DFT results

AlF5K2 (P4/mmm, No. 123); r2SCAN; static k value: 5
rutile O2Sn (P42/mnm, No. 136); PBE (remark: doubtful); static k value: 13 [experimental value: static permittivity 14 (cassiterite, natural mineral, dielectric-liquid separation method)]
wurtzite GaN, (0001) biaxial strain, ε = +1%; PBE; static k value: 11 [experimental value: unstrained GaN (wurtzite, P63mc): static permittivity 9]
B-O5Ta2; r2SCAN; static k value: 32 [experimental value: O5Ta2 (amorphous): static permittivity 23]
CuGeLa3O7 (P63, No. 173); r2SCAN; static k value: 21
alpha-Al2O3, P = 15 GPa; PBE; static k value: 10 [experimental value: Al2O3 (R-3c) at ambient pressure: static permittivity 9.7 (96% alumina ceramic)]
CaC2-type BaO2, +2% axial strain along [100] at fixed cross-section; PBEsol; static k value: 18 [experimental value: unstrained BaO2 (I4/mmm): static permittivity 10.7 (298 K, at 2 MHz)]
2H-WSe2 (P63/mmc); r2SCAN; static k value: 11 [experimental value: static permittivity 9 (along c)]
KRbS3 (Cmc21, No. 36), [001] axis strained uniaxially by +1.5%; PBEsol; static k value: 7
GeO6Pb2Zr (Amm2, No. 38), (100) in-plane biaxial strain of -3.6%, no out-of-plane cell relaxation; PBEsol; static k value: 112
Sr4SnO6 (R-3c); r2SCAN; static k value: 15
AlInP2 (P-4m2, No. 115), [001] axis strained uniaxially by -1%; PBEsol; static k value: 12
FNZr (F-43m, No. 216); PBEsol (remark: doubtful); static k value: 36
La2NiO6Zn (R-3, No. 148); r2SCAN; static k value: 26
InN4Sc2Y (I-4m2, No. 119), [001] axis strained uniaxially by -2%; PBEsol (remark: doubtful); static k value: 86
half-Heusler TiCoSb (F-43m), +2.4% uniaxial strain along [110]; r2SCAN; static k value: 30
MgN2Si (R3m, No. 160); PBEsol; static k value: 9 [experimental value: MgN2Si (Pna21): static permittivity 9.5 (powder)]
BaTaNbO6 (Pc); r2SCAN; static k value: 43
corundum-type In2O3; PBE (remark: doubtful); static k value: 14
NbO10P3 (P21/c, No. 14); r2SCAN; static k value: 6
ScTlS2 (P63/mmc); PBEsol; static k value: 28
O2Si (P6222, No. 180); PBE; static k value: 5 [experimental value: O2Si (amorphous): static permittivity 3.9 (298 K)]
Cu3NaTe2 (R-3m, No. 166); r2SCAN; static k value: 22
CaMgTi2O6 (R3); r2SCAN; static k value: 26
AsF6Na (R3, No. 146); r2SCAN; static k value: 3
cotunnite-type H2Mg; r2SCAN; static k value: 25
Al5GaP6 (Pmm2, No. 25); r2SCAN; static k value: 10
CuC4N3 (Ima2); r2SCAN+D4; static k value: 4
CsNaAc2O4 (P3m1); PBEsol; static k value: 21
LuTiO3Cl (C2/m); r2SCAN; static k value: 17
GeSiC2 (P-6m2); PBE+D3(BJ); static k value: 16
F2INaO2 (Cmcm, No. 63); r2SCAN; static k value: 7